According to r2SCAN, the Mössbauer signal from 119Sn nuclei in hexagonal Ca1 Pd3 Sn2 (P6/mmm, no. 191) has a Sn isomer shift δ (vs. CaSnO3 or SnO2) of 1.67 mm/s, a QS(Sn) of 1.39 mm/s, a Sn-site Vzz of -16.7 ×10²¹ V/m² and an asymmetry parameter of the electric field gradient at Sn of 0.00.
At the r2SCAN level, tetragonal Mo2 Pd1 Rh1 (P4/mmm, no. 123) shows a G-modulus of 131 GPa, a Young's modulus (Y) of 337 GPa, a Poisson's ratio (μ) of 0.29, a ρ of 11.3 g/cm³, an incompressibility K of 267 GPa and an AU of 1.2.
When CrSi2 (P6222) is measured, the bulk modulus is 172 GPa (single crystal). At the r2SCAN level, C40 CrSi2 (P6222, no. 180) shows a bulk modulus B0 of 216 GPa.
When TiNi (Pm-3m) is measured, the C44 is 40 GPa (B2). According to BEEF-vdW, B2 TiNi (Pm-3m, no. 221) has a C33 of 172 GPa, a C44 of 48.2 GPa and a C66 of 48.2 GPa.
According to HSE06, interstitial O in SrTiO3 (P4mm) (remark: further charges may be stable; By its imaginary polar vibration the perfect crystal would distort at 0 K, and these numbers are for the undistorted form) has a (0/-2) level relative to the valence band maximum of 2.18 eV and a (0/-2) level's depth below the conduction band minimum of 1.18 eV.
At the r2SCAN+rVV10 level, triclinic C8H8Br2CdN2S2 (P-1, no. 2) shows a nearest-neighbour Cd–Br distance of 2.73 Å.
According to r2SCAN shifted to the HSE06 gap, orthorhombic Ca3 O6 Tl2 (Pbam, no. 55) has a calculated onset–gap separation (E_onset − E_gap) of 0.67 eV, a photon energy at which the direct absorption coefficient reaches 10 μm⁻¹ of 3.16 eV, an optical absorption coefficient for vertical transitions at a wavelength of 589 nm of 0.17 per μm and an ideal PCE at 0.5 μm absorber thickness (direct transitions only) of 11.9 %.
According to PBEsol, rhombohedral Cu4 Ni2 Sb3 Sn3 (R32, no. 155) (+2% biaxial strain in the (11-20) plane) (remark: doubtful) has a strain energy of 6.483 meV/atom.
According to r2SCAN, cubic Al1 Mg1 Sc2 (Fm-3m, no. 225) has a partial DOS of Sc 3d states at EF per eV and Sc atom of 1.00 and a partial DOS of Al 3p states at EF per eV and Al atom of 0.059.
According to r2SCAN, orthorhombic Al2 Mg1 Pd1 (Cmcm, no. 63) has a partial DOS of Pd 4d states at EF per eV and Pd atom of 0.12 and a partial DOS of Al 3p states at EF per eV and Al atom of 0.36.
According to r2SCAN, orthorhombic As2 Sc3 Se1 (Immm, no. 71) has a room-temperature resistivity of 17 μΩ·cm.
At the WC level, CaLaIr (I4mm) (remark: doubtful) shows an average DOS within approximately ±0.2 eV of the Fermi level of 0.683 states/eV per atom and an average band velocity magnitude at EF of 2.377 10⁵ m/s.
According to r2SCAN+U, one strontium and one vanadium atom with their lattice sites swapped in orthorhombic O7 Sr1 V3 (Pmmn, no. 59) (charge: 0) (remark: ends as another defect, in which an exchanged atom lies far from the site that it was given) has a formation energy of a close antisite pair of 2.56 eV.
According to r2SCAN, orthorhombic Ca1 Rh6 Sn6 (Immm, no. 71) has a mean atomic volume of 18 Å^3/atom.
According to r2SCAN, CaMg2Au4In (R-3m) has a nearest-neighbour Mg–Au distance of 2.81 Å, a nearest-neighbour Au–In distance of 2.82 Å and a nearest-neighbour Ca–Au distance of 3.06 Å.
According to HSE06, V_O in monoclinic O8 Te3 Zn2 (C2/c, no. 15) (site 8f at 0.08 0.09 0.35) (remark: further charges may be stable) has a (+2/0) level relative to the valence band maximum of 2.32 eV and a (+2/0) level's depth below the conduction band minimum of 2.43 eV.
At the vdW-DF level, ScTa4Fe5 (P4/mmm) shows a net spin moment of 0.3 μB/atom.
According to r2SCAN, orthorhombic Ga1 Ge5 Ni1 Y2 (Amm2, no. 38) has a bulk modulus B0 of 89 GPa.
According to r2SCAN, tetragonal Mn2 Ti1 V1 (P4/mmm, no. 123) has a real part of the relative permittivity at 633 nm of 2.3 and an imaginary relative permittivity (2nk) at 633 nm of 19.
According to r2SCAN, tetragonal Pd8 Y1 (I4/mmm, no. 139) has a density of electronic states at εF of 1.05 per eV per atom.
At the r2SCAN level, tetragonal Cu4 Ga3 La2 Zn1 (P-4m2, no. 115) shows an imaginary part of the interband dielectric function at 0.5 eV of 93, an imaginary part of the interband dielectric function at 0.75 eV of 48, an imaginary part of the interband dielectric function at 1 eV of 32, an imaginary part of the interband dielectric function at 1.25 eV of 26, an imaginary part of the interband dielectric function at 1.5 eV of 18 and an imaginary part of the interband dielectric function at 2 eV of 12.
At the r2SCAN+U level, monoclinic Mn2 O9 P2 Ra1 (C2, no. 5) shows a nearest-neighbour P–O distance of 1.53 Å, a nearest-neighbour Mn–O distance of 1.83 Å and a nearest-neighbour Ra–O distance of 2.86 Å.
According to PBEsol, TiAl3-type TaPd3 (+3.6% uniaxial strain along [100]) has a lowest Γ-point phonon frequency excluding acoustic modes (imaginary reported as negative) of 119.2 cm-1.
At the HSE06 level, orthorhombic Ag2 S4 Sn1 Sr1 (I222, no. 23) (-2.4% uniaxial strain along [010], other dimensions held) shows a nearest-neighbor distance averaged over all atoms of 2.513 Å, a shortest bond length from Sr to its first coordination sphere of 3.202 Å and a maximum distance from Sr to its first-shell neighbors of 3.276 Å.
According to r2SCAN+U, monoclinic Co13 Cu5 O24 (Cm, no. 8) has a bulk modulus B0 of 212 GPa.
At the PBEsol with spin–orbit coupling level, TiNb5Ir2 (P-4m2) shows a superconducting gap Δ of 0.015 meV, a superconducting London penetration depth of 57 nm, a superconducting coherence length of 4300 nm, a γ (with electron-phonon mass enhancement) of 14 mJ/(K² mol of formula units), an electronic density of states N(EF) for both spin directions of 0.57 per eV per atom and an intraband plasma frequency Ωp of 4.0 eV.
According to r2SCAN+rVV10 shifted to the HSE06 gap, rhombohedral As1 Po2 Rb1 (R-3m, no. 166) has a refractive index extrapolated to infinite wavelength of 4.63, an electronic contribution to the dielectric constant of 21.4, a refractive index at a wavelength of 589 nm of 4.63, a Δn(λ → ∞) of 1.396, an optical anisotropy Δn (589 nm) of 0.224 and a photon energy at which the direct absorption coefficient reaches 1 μm⁻¹ of 0.61 eV.
According to HSE06, K2YSbTe4 (P2/m) has a calculated minimum vertical gap between the valence and conduction bands of 1.82 eV, a calculated band-gap energy (incl. SOC) of 1.61 eV and a calculated direct band gap with SOC of 1.61 eV.
At the r2SCAN+rVV10 level, KS2F9 (P-1) shows a mean atomic volume of 14 Å^3/atom.
According to r2SCAN, tetragonal Mn1 Pt2 (I41/amd, no. 141) has a d ln M/d ln V of 0.43 and an incompressibility K of 205 GPa.
At the r2SCAN+rVV10 shifted to the HSE06 gap level, monoclinic Ag1 Cl8 Na2 Pa1 (P2/m, no. 10) shows a calculated onset–gap separation (E_onset − E_gap) of 0.33 eV, a photon energy at which the direct absorption coefficient reaches 10 μm⁻¹ of 3.57 eV, an optical absorption coefficient for vertical transitions at a wavelength of 589 nm of 0.025 per μm and an ideal PCE at 0.5 μm absorber thickness (direct transitions only) of 11.1 %.
According to r2SCAN with HSE06's shift, Ta2O5-GeO2-PbO-TiO2 glass (molar ratio 53.8:24.6:13.8:7.7) (remark: a learned potential made the glass) has a calculated band gap energy by the Tauc method of 4.594 eV and a refractive index (633 nm) of 2.084.